Simulation summary

Q: What does GGA-PBEsol give for nordenskiöldine (CaB2SnO6)?
A: The volume is 11 Å³/atom.
Experimentally, it has a volume of 10.96 Å³/atom (diffraction).

Task: estimate the PBEsol+D3 result for zinc-blende ZnS.
Answer: volume 19 Å³/atom
Experiment gives ZnS (F-43m) a volume of 19.09 Å³/atom (diffraction).